formula & symmetry & case & method & remark & result & lab value \\
\hline
rhombohedral AlTe (aluminum telluride) & R3m & - & HSE06+D3 & - & highest Γ-point phonon frequency without LO–TO splitting (HSE06) 457 cm⁻¹; Raman scattering efficiency of the strongest peak above 50 cm⁻¹ (HSE06) 6340.7 10⁻⁹ per cm and steradian; strongest-peak-to-total Raman area ratio A$_{peak}$/A$_{total}$ (HSE06) 74 %; total Raman scattering efficiency above 50 cm⁻¹ (HSE06, LO modes excluded) 8559.9 10⁻⁹ per cm and steradian; ω of the strongest Raman mode in HSE06 109 cm⁻¹ & - \\
tetragonal Sc-Mn-Ni compound ScMn$_2$Ni$_9$ & P4/mmm & - & DFT (r2SCAN) & - & plasma frequency ω$_p$ 3.88 eV; Fermi velocity v$_F$ (rms) 3.41 ×10⁵ m/s; ρλ 13.3 ×10⁻¹⁶ Ω m²; plasma frequency along the direction where it is lowest 3.37 eV; ħω_p (max) 4.11 eV; product of resistivity and electron mean free path along the most favourable axis 11.6 ×10⁻¹⁶ Ω m² & - \\
monoclinic Mn-Fe compound Mn$_2$Fe & Cm & - & DFT (r2SCAN) & - & net magnetic moment μ 0.00 μ_B/atom & - \\
cubic Mg-Au-Ga compound Mg$_2$AuGa & Fm$\bar{3}$m & neutral magnesium vacancy (VMg), Mg-rich & DFT (r2SCAN) & - & defect formation enthalpy ΔH$_f$ 0.16 eV & - \\
monoclinic SrGe$_3$S$_4$ & Pm & - & hybrid DFT (HSE06) & - & calculated E$_g$ 1.20 eV & - \\
monoclinic CeHo$_3$S$_6$ (cerium holmium sulfide) & P2$_1$/m & - & DFT (r2SCAN) & - & 5d orbital population per Ce atom (occupied states) 1.7; 4f orbital population per Ce atom (occupied states) 1.2; occupied Ce 4f band center relative to the valence band maximum -0.23 eV; 5d orbital population per Ho atom (occupied states) 1.8; 3p orbital population per S atom (occupied states) 4.7; occupied S 3p band center relative to the valence band maximum -3.02 eV & - \\
CdGa2Se4 & P-42m & - & DFT-LDA & without LO-TO splitting & top zone-centre optical mode 271 cm⁻¹ & CdGa2Se4 (I-4): highest zone-centre phonon = 257 cm⁻¹ (single crystal, room-temperature Raman) \\
TiC(100)/single-layer WSe$_2$ contact & - & - & r2SCAN+rVV10 with HSE06 band edges & this method failed a lab check: a barrier's change between two contacts, against spectra & Schottky barrier height for electrons 0.984 eV; Schottky barrier height for holes 0.765 eV & - \\
cubic KNa$_2$Sb (potassium sodium antimonide) & Fm$\bar{3}$m & - & hybrid DFT (HSE06) & - & calculated min. direct gap 1.50 eV & band gap = 1.0 eV (cubic, AlCu2Mn type, p-type) \\
orthorhombic Sr$_2$GeO$_4$ & Ama2 & -3% biaxial strain parallel to (010) & hybrid DFT (HSE06) & - & calculated E$_g$ 4.91 eV & - \\
AlN & Fm-3m & - & r2SCANh & - & calculated min. direct gap 7.43 eV; calculated density 4.17 g/cm3; ΔE vs. competing phases 162 meV per atom & AlN (F-43m): smallest direct gap = 5.93 eV (film, spectroscopic ellipsometry); AlN (hexagonal, P63mc): density = 3.26 g/cm³ (theoretical) \\
Ba2TlSbO6 & I4/m & - & HSE12s+SOC & - & lowest zone-centre optic mode frequency (negative when imaginary) 38.76 cm⁻¹ & - \\
rhombohedral KNa$_2$NpCl$_6$ (potassium sodium neptunium chloride) & R3 & - & r2SCAN+rVV10 shifted to the HSE06 gap & - & real part of the refractive index at 589 nm with the electric field perpendicular to c 1.63; refractive index for 589 nm light polarised parallel to the c-axis 1.65 & - \\
hexagonal Sr-Pd-Zn compound Sr$_2$Pd$_3$Zn$_6$ & P$\bar{6}$2m & - & DFT (r2SCAN) & - & bare intraband plasma frequency ħω_p 5.20 eV; lowest bare plasma energy over all polarisations 5.08 eV; ħω of the lowest plasmon 6.74 eV; LSPR quality factor −ε′/ε″ (λ = 633 nm) 0.90; absorptance averaged over the solar spectrum in the opaque limit 28 %; luminous transmittance of a 10 nm thick film 28 % & - \\
PdAs$_2$(110) (Pa$\bar{3}$) deposited on Mo$_3$Ga(110) (Pm$\bar{3}$n) & - & - & r2SCAN+rVV10 & - & interfacial work of separation 3.76 J/m2; closest atomic contact across the interface 2.48 Å; ΔΦ (film relative to the substrate) 0.94 eV & - \\
L10 MnPd & - & - & the RPA on formation and cohesion (on r2SCAN's orbitals) & from α-Mn & RPA formation energy -0.58 eV per atom & - \\